Simulation summary

1. Zr3C2 [C2/m]: r²SCAN K0 162 GPa
2. C15 ZrMo2 [Fd-3m]: BEEF-vdW K0 187 GPa; vs experiment: bulk modulus 200.4 GPa (C15 Laves, polycrystal, sample with 5% Mo, corrected for porosity, ultrasonic pulse-echo)
3. ZnAu2Rh [P4/mmm, #123]: r²SCAN K0 173 GPa
4. Mg2Y [Fd-3m, #227]: r²SCAN K0 44 GPa
5. Mg4Y [I4/m, #87]: r²SCAN K0 40 GPa
6. eta-Ni6Mo6C: r²SCAN K0 282 GPa
7. ordered In1.5Al0.5O3 [R-3, #148]: r2SCAN+rVV10 K0 186 GPa
8. RuCo2Cu4Au2 [Immm]: PET-OMat-S (machine-learned potential) K0 155 GPa
9. Sn2La5Ge [Pbam, #55]: r²SCAN K0 48 GPa
10. Ba2LaBiO6 [C2/m]: r²SCAN K0 115 GPa
11. Zn2Ag2Eu [I4/mmm, #139]: r²SCAN K0 62 GPa
12. NdB2C2 [P4/mbm]: r²SCAN K0 178 GPa
13. wurtz-stannite SnCdLi2S4, spin-unpolarized: r2SCAN+rVV10 K0 42 GPa
14. Ga2MgSe4 [P-42m, #111]: GGA-PBEsol K0 41 GPa
15. Ni9Mg2La [R-3m, #166]: r²SCAN K0 140 GPa
16. CdAsP [I212121]: r2SCAN+rVV10 K0 51 GPa
17. CrSc5FeCu5O13 [P3m1, #156]: r2SCAN+U K0 160 GPa
18. Ga3PdSr4 [Pmm2, #25]: r²SCAN K0 34 GPa
19. NbV2Ga [P4/mmm]: r²SCAN K0 138 GPa
20. MnMg2SbO6 [P21/m, #11]: r2SCAN+U K0 167 GPa
21. Sr2BaGe4 [Immm, #71]: r²SCAN K0 43 GPa
22. PtFe [P4/nmm, #129]: r²SCAN K0 205 GPa; vs experiment: PtFe (P4/mmm): bulk modulus 208.1 GPa (293 K, electromagnetic acoustic resonance)
23. NiBaSi [Pnma, #62]: r²SCAN K0 48 GPa
24. huntite-type YAl3B4O12: PBE, Reuss's bound, as under hydrostatic pressure K0 176 GPa